Calculated properties

Crystal	Symmetry	System	Method	Remark	Result	lab value
Y₀.₇₅Ca₀.₂₅VO₃	Pnma	configurationally random alloy	r2SCAN+U	One of its two starts of the spins gave no result, and may have been far lower, so its energies are only upper limits	average magnitude of the local V spin moment (atomic spheres) 1.33 Bohr magnetons	-
tetragonal calcium cobalt nickel arsenide (Ca₂CoNi₃As₄)	P4̄m2	-	r2SCAN	-	compression modulus 107 GPa	-
α-CsPbCl₃	-	on the r2SCAN+rVV10 structure	LC-ωPBE	-	calculated band gap Eg 6.99 eV	-
CaCuCl4	P21/c	-	r2SCAN+U+rVV10	-	convex hull distance ΔE_hull 56 meV/atom; density 2.83 g/cm^3	-
BaNiCuZn	R3m	-	r2SCAN	-	Ba 5d projected DOS at the Fermi level (states/eV per Ba atom) 0.60; Ni 3d projected DOS at the Fermi level (states/eV per Ni atom) 0.55; Cu 3d projected DOS at the Fermi level (states/eV per Cu atom) 0.10; Zn 3d projected DOS at the Fermi level (states/eV per Zn atom) 0.014	-
tetragonal Ca₄GeSe₅	I4	-	HSE06	-	optical dielectric constant 6.25; index of refraction 2.50; optical birefringence 0.003; sub-gap reflectivity R 0.184; electronic polarizability αe 38.6 Å³ per formula unit	-
SrPAs	Cmcm	-	PET-OMat-S (machine-learned potential)	-	V/N 24.6 Å³/atom	-
trigonal indium gallium aluminum phosphide (In₂GaAl₃P₆)	P31m	-	HSE06	-	calculated band gap Eg 2.24 eV	-
rhombohedral cesium potassium silver arsenide (Cs₂KAg₃As₂)	R3̄m	-	r2SCAN+rVV10	-	convex hull distance ΔE_hull 64 meV/atom; cohesive energy of the solid 2.65 eV atom⁻¹; density 5.17 g/cm^3	-
tetragonal beryllium cobalt silicide (BeCo₂Si)	P4/mmm	-	PBEsol	-	V/N 9.3 Å³/atom	-
orthorhombic HfNBr	Pmmn	-	r2SCAN+rVV10	-	monolayer thickness excluding van der Waals radii 5.87 Å; strain ε of the layer when freed from the bulk 0.0 %; basal spacing of the crystal 8.64 Å; min. interlayer contact length 3.88 Å	-
rhombohedral magnesium nitride (Mg₃N₂)	R3̄c	-	vdW-DF-cx	-	calculated band gap Eg 1.07 eV	Mg3N2 (Ia-3): band gap 2.8 eV